DFT results

TmCuS2 (Pnma) by r²SCAN => bulk over shear modulus 2.24, longitudinal sound speed 4.59 km/s, transverse sound speed 2.43 km/s, mean sound speed 2.71 km/s, Debye temperature 298 K, minimum lattice thermal conductivity 0.71 W/(m K)
PbPdF<sub>4</sub> (I4/mcm) by r²SCAN => bulk over shear modulus 4.19, longitudinal sound speed 3.80 km/s, transverse sound speed 1.62 km/s, mean sound speed 1.83 km/s, Debye temperature 217 K, minimum lattice thermal conductivity 0.63 W/(m K)
PbAl2I2Br6 (C2/m) by r2SCAN+rVV10 => bulk over shear modulus 2.56, longitudinal sound speed 1.94 km/s, transverse sound speed 0.98 km/s, mean sound speed 1.10 km/s, Debye temperature 99 K, minimum lattice thermal conductivity 0.20 W/(m K)
Na<sub>4</sub>VO<sub>4</sub>(OH) (Pnma) by r²SCAN => bulk over shear modulus 1.80, longitudinal sound speed 5.69 km/s, transverse sound speed 3.21 km/s, mean sound speed 3.58 km/s, Debye temperature 460 K, minimum lattice thermal conductivity 1.3 W/(m K)
Pd<sub>3</sub>Bi<sub>2</sub>Se<sub>2</sub> (C2/m) by r²SCAN (remark: metallic, and in good metals electrons carry most of the heat) => bulk over shear modulus 4.37, longitudinal sound speed 2.85 km/s, transverse sound speed 1.19 km/s, mean sound speed 1.35 km/s, Debye temperature 143 K, minimum lattice thermal conductivity 0.37 W/(m K) [experimental value: Debye temperature 150 K (polycrystal, calorimetric, relaxation calorimetry)]
Mg3SeS2 (Cc) by r²SCAN => bulk over shear modulus 2.82, longitudinal sound speed 5.75 km/s, transverse sound speed 2.82 km/s, mean sound speed 3.17 km/s, Debye temperature 328 K, minimum lattice thermal conductivity 0.77 W/(m K)
Ba5Ge4 (C2/m) by r²SCAN (remark: metallic, and in good metals electrons carry most of the heat) => bulk over shear modulus 1.61, longitudinal sound speed 3.14 km/s, transverse sound speed 1.83 km/s, mean sound speed 2.03 km/s, Debye temperature 185 K, minimum lattice thermal conductivity 0.35 W/(m K)
Sc<sub>6</sub>CuAl<sub>5</sub> (Cmmm) by r²SCAN (remark: metallic, and in good metals electrons carry most of the heat) => bulk over shear modulus 1.96, longitudinal sound speed 6.41 km/s, transverse sound speed 3.53 km/s, mean sound speed 3.94 km/s, Debye temperature 440 K, minimum lattice thermal conductivity 1.1 W/(m K)
Mn3Zr3S8 (R-3m) by r²SCAN (remark: metallic, and in good metals electrons carry most of the heat) => bulk over shear modulus 2.97, longitudinal sound speed 5.37 km/s, transverse sound speed 2.59 km/s, mean sound speed 2.91 km/s, Debye temperature 313 K, minimum lattice thermal conductivity 0.77 W/(m K)
Ti<sub>2</sub>VMo<sub>5</sub> (I4/mmm) by r²SCAN (remark: metallic, and in good metals electrons carry most of the heat) => bulk over shear modulus 5.28, longitudinal sound speed 5.65 km/s, transverse sound speed 2.20 km/s, mean sound speed 2.49 km/s, Debye temperature 299 K, minimum lattice thermal conductivity 0.91 W/(m K)
Na4Mn2(P2O7)F6 (P2/c) by r2SCAN+U => bulk over shear modulus 2.38, longitudinal sound speed 5.14 km/s, transverse sound speed 2.67 km/s, mean sound speed 2.99 km/s, Debye temperature 387 K, minimum lattice thermal conductivity 1.1 W/(m K)
Sc<sub>2</sub>CoPt<sub>9</sub> (P4/mmm) by r²SCAN (remark: metallic, and in good metals electrons carry most of the heat) => bulk over shear modulus 2.44, longitudinal sound speed 4.52 km/s, transverse sound speed 2.33 km/s, mean sound speed 2.61 km/s, Debye temperature 312 K, minimum lattice thermal conductivity 0.83 W/(m K)